* Sc6CuIn2 (P-62m, #189): r2SCAN reflectance at a wavelength of 450 nm 43 %, reflectance at a wavelength of 550 nm 44 %, reflectance at a wavelength of 633 nm 52 %, reflectance at a wavelength of 650 nm 53 %
* CsCr(CO3)2 (R-3, #148): r2SCAN + spin-orbit coupling m_orb(Cr) for M ∥ c -0.027 μB, orbital magnetic moment of chromium with spins along the a axis -0.027 μB
* CrSeS (P21/m, #11): HSE06 calculated bandgap energy 0.00 eV
* AlScGe2O7 (C2, #5): MACE-MPA-0+D3(BJ) (machine-learned potential) bulk elastic modulus 155 GPa
* CuAu8In2 (Immm, #71): r2SCAN absorptive part of the interband relative permittivity at 0.5 eV 121, absorptive part of the interband relative permittivity at 0.75 eV 42, absorptive part of the interband relative permittivity at 1 eV 20, absorptive part of the interband relative permittivity at 1.25 eV 13, absorptive part of the interband relative permittivity at 1.5 eV 8.0, absorptive part of the interband relative permittivity at 2 eV 7.7
* LaCuTeS (P21/c, #14), Te vacancy defect: HSE06 (remark: further charges may be stable) trap level Et − Ev (0/2+) 0.84 eV, trap depth Ec − Et (0/2+) 0.22 eV
* CuFe2Rh3S8 (R3m): r2SCAN Nv at 300 K 2.5e+20 cm^-3, splitting between the top valence band and the next same-spin band 0.00 eV, energy spacing ΔE between the α- and β-spin valence-band tops 0.22 eV
* AlSeCl (Pmmn, #59), P = 1 GPa: DD-r2SCANH calculated Eg (direct) 2.910 eV
* ZrSiS (P4/nmm, #129), -3% equibiaxial strain in (110): r2SCAN (remark: without LO-TO splitting) highest phonon wavenumber at q = 0 (without LO–TO splitting) 416 cm⁻¹; vs measured: unstrained ZrSiS (tetragonal PbFCl-type, P4/nmm): highest zone-centre phonon 347 cm⁻¹ (single crystal, 300 K, Raman spectroscopy)
* LaVO3 (Pnma, #62): PET-OMat-S (machine-learned potential) (remark: not the ground state) average volume per atom 12.6 Å^3/atom; vs measured: volume 12.11 Å³/atom (diffraction)
* NaGaAs (C2/m): r2SCAN density-of-states mass of conduction electrons 0.23 m₀, CB effective density of states at 300 K 2.8e+18 cm^-3, energy separation to the next conduction band 1.14 eV, hole effective mass mh* 0.54 m₀, valence-band density-of-states effective mass 1.1 m₀, Nv at 300 K 3.1e+19 cm^-3
* tungsten carbide contact to aluminum nitride (0001): r2SCAN interface energy 3.80 J/m2
* Sr4AuSb2 (R-3m, #166), 121Sb Mössbauer effect: r2SCAN+rVV10 Sb Mössbauer shift δ (w.r.t. InSb) 1.27 mm/s, nuclear quadrupole coupling constant of antimony -0.13 mm/s, zz component of the Sb electric-field-gradient tensor in its principal axis system 0.30 ×10²¹ V/m², EFG asymmetry parameter η at the Sb site 0.00
* Sr6Ni5O15 (R32, #155), 600 K: r2SCAN+U median mean free path Λ of thermal energy carriers 9.2 nm, thermal-conductivity-weighted median phonon group velocity 2.8 km/s, median phonon lifetime (heat-carrying modes) 3.0 ps
* Sc3Ag4Si4 (Immm): r2SCAN absorptive part of the interband relative permittivity at 0.5 eV 45, absorptive part of the interband relative permittivity at 0.75 eV 28, absorptive part of the interband relative permittivity at 1 eV 29, absorptive part of the interband relative permittivity at 1.25 eV 28, absorptive part of the interband relative permittivity at 1.5 eV 21, absorptive part of the interband relative permittivity at 2 eV 17
* ordered Cd0.2Zn0.8Te (Imm2, #44): optB86b-vdW+U calculated Eg (direct) 1.097 eV